Simulation summary

Formula	Symmetry	System	Functional	Remark	Result	experiment
barium vanadium antimonide (BaV₄Sb₁₂)	Im3̄	double counting: fixed, kelvin: 600	PBEsol+DMFT at 600 K with a fixed double counting, paramagnetic	-	DMFT-calculated electronic gap of the paramagnet 0.0 eV; long-lived local magnetic moment (DMFT) 2.50 Bohr magnetons; DMFT instantaneous local magnetic moment 2.93 Bohr magnetons	-
Hg2CuTi-type Ti₂MnAl	-	double counting: fixed, bands: pbesol, kelvin: 600	PBEsol+DMFT at 600 K with a fixed double counting, paramagnetic	-	DMFT-calculated electronic gap of the paramagnet 0.0 eV; DMFT long-time local moment along one axis in the paramagnetic state, maximum over sites 1.14 Bohr magnetons; maximum instantaneous local moment along a single axis (DMFT) 2.49 Bohr magnetons	-
magnesium scandium titanium sulfide (Mg₄Sc₅Ti₃S₁₆)	R3̄m	double counting: fixed, bands: r2scan, kelvin: 600	r2SCAN+DMFT at 600 K with a fixed double counting, paramagnetic	-	DMFT-calculated electronic gap of the paramagnet 0.0 eV; DMFT long-time local moment along one axis in the paramagnetic state, maximum over sites 0.85 Bohr magnetons; maximum instantaneous local moment along a single axis (DMFT) 1.50 Bohr magnetons	-
Co2AlS4	Fd-3m	double counting: fixed, bands: pbesol, kelvin: 600	PBEsol+DMFT at 600 K with a fixed double counting, paramagnetic	-	DMFT-calculated electronic gap of the paramagnet 0.0 eV; DFT+DMFT mass enhancement factor 1.42; DMFT electronic specific heat coefficient per formula unit 10.7 mJ/(mol K²); DMFT long-time local moment along one axis in the paramagnetic state, maximum over sites 0.26 Bohr magnetons; maximum instantaneous local moment along a single axis (DMFT) 1.31 Bohr magnetons	-
strontium vanadium nitride (SrV₄N₄)	I4/m	double counting: fixed, bands: r2scan, kelvin: 600	r2SCAN+DMFT at 600 K with a fixed double counting, paramagnetic	-	DMFT-calculated electronic gap of the paramagnet 0.0 eV; DFT+DMFT mass enhancement factor 1.25; DMFT electronic specific heat coefficient per formula unit 16.7 mJ/(mol K²); DMFT long-time local moment along one axis in the paramagnetic state, maximum over sites 0.19 Bohr magnetons; maximum instantaneous local moment along a single axis (DMFT) 1.75 Bohr magnetons	-
Tb2Mo2Fe15	R-3m	double counting: fixed, kelvin: 600	PBEsol+DMFT at 600 K with a fixed double counting, paramagnetic	4f levels left out; 4f moments left out	DMFT-calculated electronic gap of the paramagnet 0.0 eV; DFT+DMFT mass enhancement factor 3.10; DMFT electronic specific heat coefficient per formula unit 301.6 mJ/(mol K²); long-lived local magnetic moment (DMFT) 1.60 Bohr magnetons; DMFT instantaneous local magnetic moment 2.31 Bohr magnetons	-
titanium tantalum boride (Ti₂Ta₃B₆)	Cmmm	-	PBEsol+DMFT at 600 K with a fixed double counting, paramagnetic	-	DMFT-calculated electronic gap of the paramagnet 0.0 eV; DFT+DMFT mass enhancement factor 1.10; DMFT electronic specific heat coefficient per formula unit 5.2 mJ/(mol K²); maximum instantaneous local moment along a single axis (DMFT) 1.56 Bohr magnetons; DMFT long-time local moment along one axis in the paramagnetic state, maximum over sites 0.00 Bohr magnetons	-
titanium iron arsenide (TiFeAs)	Pnma	double counting: fixed, bands: r2scan, kelvin: 600	r2SCAN+DMFT at 600 K with a fixed double counting, paramagnetic	-	DMFT-calculated electronic gap of the paramagnet 0.0 eV; long-lived local magnetic moment (DMFT) 1.18 Bohr magnetons; DMFT instantaneous local magnetic moment 2.025 Bohr magnetons	-
nickel gold sulfide (NiAuS₂)	R3̄m	double counting: fixed, bands: pbesol, kelvin: 600	PBEsol+DMFT at 600 K with a fixed double counting, paramagnetic	-	DMFT-calculated electronic gap of the paramagnet 0.0 eV; DFT+DMFT mass enhancement factor 1.46; DMFT electronic specific heat coefficient per formula unit 10.0 mJ/(mol K²); DMFT long-time local moment along one axis in the paramagnetic state, maximum over sites 0.35 Bohr magnetons; maximum instantaneous local moment along a single axis (DMFT) 1.16 Bohr magnetons	-
magnesium manganese germanide (MgMnGe)	P4/nmm	-	r2SCAN+DMFT at 600 K with a fixed double counting, paramagnetic	-	DMFT-calculated electronic gap of the paramagnet 0.0 eV; long-lived local magnetic moment (DMFT) 2.75 Bohr magnetons	-
Mn2CoGa	Imm2	-	r2SCAN+DMFT at 600 K with a fixed double counting, paramagnetic	-	DMFT-calculated electronic gap of the paramagnet 0.0 eV; maximum instantaneous local moment along a single axis (DMFT) 3.37 Bohr magnetons; DMFT long-time local moment along one axis in the paramagnetic state, maximum over sites 3.09 Bohr magnetons	Mn2CoGa (F-43m): band gap = 0 eV (metallic, no gap)
CoPt3	Pm-3m	j: 0.44, double counting: fixed, bands: pbesol, kelvin: 600	PBEsol+DMFT at 600 K with J = 0.44 eV and a fixed double counting, paramagnetic	-	DMFT-calculated electronic gap of the paramagnet 0.0 eV; DFT+DMFT mass enhancement factor 1.77; DMFT electronic specific heat coefficient per formula unit 45.2 mJ/(mol K²); DMFT long-time local moment along one axis in the paramagnetic state, maximum over sites 1.04 Bohr magnetons; maximum instantaneous local moment along a single axis (DMFT) 1.65 Bohr magnetons	-
titanium aluminum carbide (Ti₈AlC₄)	P6₃/mmc	double counting: fixed, bands: r2scan, kelvin: 600	r2SCAN+DMFT at 600 K with a fixed double counting, paramagnetic	-	DMFT-calculated electronic gap of the paramagnet 0.0 eV; DFT+DMFT mass enhancement factor 1.14; DMFT instantaneous local magnetic moment 1.553 Bohr magnetons	-
Ti₂W₅Fe₆ intermetallic	R3̄m	double counting: fixed, bands: r2scan, kelvin: 600	r2SCAN+DMFT at 600 K with a fixed double counting, paramagnetic	-	DMFT-calculated electronic gap of the paramagnet 0.0 eV; DMFT long-time local moment along one axis in the paramagnetic state, maximum over sites 0.56 Bohr magnetons	-
tantalum cobalt boride (TaCoB₂)	Pnma	double counting: fixed, bands: r2scan, kelvin: 600	r2SCAN+DMFT at 600 K with a fixed double counting, paramagnetic	-	DMFT-calculated electronic gap of the paramagnet 0.0 eV; DFT+DMFT mass enhancement factor 1.20; DMFT electronic specific heat coefficient per formula unit 3.1 mJ/(mol K²); DMFT long-time local moment along one axis in the paramagnetic state, maximum over sites 0.11 Bohr magnetons; maximum instantaneous local moment along a single axis (DMFT) 1.39 Bohr magnetons	-
vanadium molybdenum silicide (VMo₂Si₂)	P4/mbm	double counting: fixed, bands: r2scan, kelvin: 600	r2SCAN+DMFT at 600 K with a fixed double counting, paramagnetic	-	DMFT-calculated electronic gap of the paramagnet 0.0 eV; DFT+DMFT mass enhancement factor 1.37; DMFT electronic specific heat coefficient per formula unit 13.5 mJ/(mol K²); DMFT long-time local moment along one axis in the paramagnetic state, maximum over sites 0.53 Bohr magnetons; maximum instantaneous local moment along a single axis (DMFT) 1.93 Bohr magnetons	-
nickel molybdenum telluride (NiMo₆Te₆)	C2/m	double counting: fixed, bands: r2scan, kelvin: 600	r2SCAN+DMFT at 600 K with a fixed double counting, paramagnetic	-	DMFT-calculated electronic gap of the paramagnet 0.0 eV; DMFT long-time local moment along one axis in the paramagnetic state, maximum over sites 0.81 Bohr magnetons; maximum instantaneous local moment along a single axis (DMFT) 1.72 Bohr magnetons	-
CoPd₁₄Tl₅BH₄	P4/m	double counting: fixed, bands: r2scan, kelvin: 600	r2SCAN+DMFT at 600 K with a fixed double counting, paramagnetic	-	DMFT-calculated electronic gap of the paramagnet 0.0 eV; DFT+DMFT mass enhancement factor 1.15; DMFT electronic specific heat coefficient per formula unit 9.6 mJ/(mol K²); DMFT long-time local moment along one axis in the paramagnetic state, maximum over sites 0.33 Bohr magnetons; maximum instantaneous local moment along a single axis (DMFT) 1.45 Bohr magnetons	-